Computed values

Within PBEsol+DMFT, D022 TaPd3 (space group I4/mmm) is found to have an electronic specific heat coefficient of 3.228 mJ/(mol K²).
VPt5Ag2 (space group I4/mmm) was studied in PBEsol+DMFT, where its electronic specific heat coefficient equals 22.800 mJ/(mol K²).
Within PBEsol+DMFT, a (110) film of VFeGa (about 10 Å thick) is found to have an electronic specific heat coefficient of 9.438 mJ/(mol K²).
tetragonal FeCo2Al3 (space group I4/mmm) was studied in PBEsol+DMFT, where its electronic specific heat coefficient equals 8.028 mJ/(mol K²).
A (110) thin film of ZrTiCu (about 9 Å thick, with Ag for the outermost Cu) was studied in PBEsol+DMFT, where its electronic specific heat coefficient equals 15.312 mJ/(mol K²).
Within PBEsol+DMFT, hexagonal Ti2GeN (space group P6_3/mmc) is found to have an electronic specific heat coefficient of 5.768 mJ/(mol K²).
Within PBEsol+DMFT, delafossite PdCoO2 (space group R-3m) (-2% uniaxial strain along [0001]) is found to have an electronic specific heat coefficient of 1.356 mJ/(mol K²). In experiments on unstrained PdCoO2 (R-3m), the Sommerfeld coefficient is 1.28 mJ/(mol K²).
Within PBEsol+DMFT, cubic CoSn2 (space group Fm-3m) (-1% biaxial strain in the (001) plane) is found to have an electronic specific heat coefficient of 4.761 mJ/(mol K²).
Ta5Ru (space group Cmmm) was studied in PBEsol+DMFT, where its electronic specific heat coefficient equals 11.094 mJ/(mol K²).
Within PBEsol+DMFT, BaMgNi5P2 (space group P4/mmm) (+1% uniaxial strain along [110]) is found to have an electronic specific heat coefficient of 19.287 mJ/(mol K²).
A (0001) thin film of Ti4In3 (about 12 Å thick ({0001} on the underlying hexagonal axes), with Mg for the outermost In) was studied in PBEsol+DMFT, where its electronic specific heat coefficient equals 35.728 mJ/(mol K²).
orthorhombic Hf3NiN (space group Cmcm) was studied in PBEsol+DMFT, where its electronic specific heat coefficient equals 5.050 mJ/(mol K²).